Computed values

At the PBEsol level, HfPtGe (Pnma) shows a mean atomic volume of 16.5 Å³ per atom.
According to PBEsol, Fe3Al (Fm-3m) (+1.5% uniaxial strain along [110]) has a mean atomic volume of 11.4 Å³ per atom.
Experiment gives C16H4Cl4N4 (P-1) a volume of 12.89 Å³/atom (296 K, diffraction). At the r2SCAN+D3(BJ) level, C16H4Cl4N4 (P-1) shows a mean atomic volume of 12.5 Å³ per atom.
At the r2SCAN level, F8 K2 Ta1 (#2) shows a mean atomic volume of 19.1 Å³ per atom.
At the HSEsol level, B1 Os6 Si2 (#189) shows a mean atomic volume of 12.3 Å³ per atom.
According to PET-OMat-S+D3(BJ) (machine-learned potential), Cl2 H1 K1 (#166) has a mean atomic volume of 30.4 Å³ per atom.
According to r2SCAN, Ca2 N1 Na5 (#166) has a mean atomic volume of 31.5 Å³ per atom.
At the PBEsol level, Ag2 Cu1 Pd1 Sn2 (#71) shows a mean atomic volume of 18.2 Å³ per atom.